Pt₂Pd₃ (space group No. 139) ((110) biaxial strain, ε∥ = +1.5%, ε⊥ = 0) was studied in DFT (PBEsol), where its softest optical mode frequency at q = 0 (negative if unstable) equals 59.71 cm-1.
Li₂Ta₂SeS₃ (space group No. 156) was studied in DFT (PBEsol), where its softest optical mode frequency at q = 0 (negative if unstable) equals 45.20 cm-1, its direction-averaged optical dielectric constant equals 11.82 and its directionally averaged long-wavelength refractive index equals 3.438.
Within SevenNet-0 (machine-learned potential), Mg₂ZrTiO₆ (space group No. 123) is found to have a softest optical mode frequency at q = 0 (negative if unstable) of -282.1 cm-1.
MgSc₃Co₂ (space group No. 123) was studied in hybrid DFT (HSE06), where its softest optical mode frequency at q = 0 (negative if unstable) equals 104.6 cm-1.
1T-titanium(IV) telluride (shear strain of +3% between the [11̄00] and [112̄0] directions) was studied in rVV10, where its softest optical mode frequency at q = 0 (negative if unstable) equals 94.43 cm-1.
YGaCO (space group No. 166) was studied in MACE-MPA-0 (machine-learned potential), where its softest optical mode frequency at q = 0 (negative if unstable) equals 73.51 cm-1.
Within DFT (r2SCAN), Hf₅Pt₃ (space group No. 115) (+3% [001] uniaxial strain) is found to have a softest optical mode frequency at q = 0 (negative if unstable) of 56.89 cm-1.
Within DFT (PBEsol), W₅VN₆ (space group No. 187) is found to have a softest optical mode frequency at q = 0 (negative if unstable) of 55.47 cm-1, a phonon-limited basal-plane resistivity at room temperature of 32.74 uOhm cm, a phonon-limited resistivity along the c axis at room temperature of 37.42 uOhm cm, an electron-phonon coupling strength λ of 1.359 and a mean free path of electrons at room temperature of 2.228 nm.
Within rVV10, Si₂H₂Cl₄ (space group No. 14) (at p = 4 GPa) is found to have a softest optical mode frequency at q = 0 (negative if unstable) of 56.55 cm-1.
Within DFT (PBEsol), SrThCl₆ (space group No. 148) (shear strain of +0.75% between the [112̄0] and [0001] directions) is found to have a softest optical mode frequency at q = 0 (negative if unstable) of 47.70 cm-1, a direction-averaged optical dielectric constant of 2.951 and a directionally averaged long-wavelength refractive index of 1.718.
HgBeC₄N₄S₄ (space group No. 82) was studied in DFT (PBEsol), where its softest optical mode frequency at q = 0 (negative if unstable) equals 35.39 cm-1, its direction-averaged optical dielectric constant equals 3.571, its directionally averaged long-wavelength refractive index equals 1.890 and its ne − no equals -0.168.
When unstrained CaZn2P2 (P-3m1) is measured, the thermal conductivity is 3.3 W/(m K) (295 K, experimental lattice thermal conductivity). Within DFT (PBEsol), CaZn₂P₂ (space group No. 164) (+3% (0001) biaxial strain) is found to have a softest optical mode frequency at q = 0 (negative if unstable) of 83.93 cm-1, an average κL at room temperature of 5.050 W m⁻¹ K⁻¹, a phonon thermal conductivity κph in the plane normal to c at room temperature of 5.575 W m⁻¹ K⁻¹, a lattice contribution to the c-axis thermal conductivity at room temperature of 3.998 W m⁻¹ K⁻¹ and a κl,avg (300 K, no isotope scattering) of 5.187 W m⁻¹ K⁻¹.
Ta₃NbRe₂ (space group No. 123) was studied in SevenNet-0 (machine-learned potential), where its softest optical mode frequency at q = 0 (negative if unstable) equals 55.48 cm-1.
Within SevenNet-0 (machine-learned potential), Cd₃ZnSeTe₃ (space group No. 160) is found to have a softest optical mode frequency at q = 0 (negative if unstable) of 24.25 cm-1.
Within MACE-MPA-0 (machine-learned potential), Rb₃CuI₂ (space group No. 71) (+0.5% (001) biaxial strain) is found to have a softest optical mode frequency at q = 0 (negative if unstable) of 29.90 cm-1.
Cs₂RbInF₆ (space group No. 148) was studied in DFT (PBEsol), where its softest optical mode frequency at q = 0 (negative if unstable) equals 19.52 cm-1, its direction-averaged optical dielectric constant equals 2.295, its directionally averaged long-wavelength refractive index equals 1.515 and its ne − no equals -0.001.
BeCd₂Te₂Se (space group No. 8) was studied in DFT (PBEsol), where its softest optical mode frequency at q = 0 (negative if unstable) equals 24.72 cm-1.
Rb₂VCl₃F (space group No. 71) (+1.6% [001] uniaxial strain) was studied in CHGNet 0.3.0 (machine-learned potential) (remark: not the ground state), where its softest optical mode frequency at q = 0 (negative if unstable) equals 19.95 cm-1.
YbNi₂Si₂ (space group No. 139) (-0.75% (100) biaxial strain) was studied in DFT (r2SCAN), where its softest optical mode frequency at q = 0 (negative if unstable) equals 132.8 cm-1.
Within DFT (r2SCAN), CuSiAsS (space group No. 160) is found to have a softest optical mode frequency at q = 0 (negative if unstable) of 77.30 cm-1 and a phonon thermal conductivity κph in the plane normal to c at room temperature of 16.21 W m⁻¹ K⁻¹.
Within DFT (PBEsol), RbGe₂N₂I₃ (space group No. 59) is found to have a softest optical mode frequency at q = 0 (negative if unstable) of -50.89 cm-1.
Within PET-OMat-S+D3(BJ) (machine-learned potential), SiSSe (space group No. 12) (at p = 3 GPa) is found to have a softest optical mode frequency at q = 0 (negative if unstable) of 78.61 cm-1.
Within Stillinger-Weber (force field), CdZn₃S₃Te (space group No. 156) (at p = 1 GPa) is found to have a softest optical mode frequency at q = 0 (negative if unstable) of 58.02 cm-1.
Within hybrid DFT (HSE06), InSnP (space group No. 216) (remark: doubtful) is found to have a softest optical mode frequency at q = 0 (negative if unstable) of -77.32 cm-1.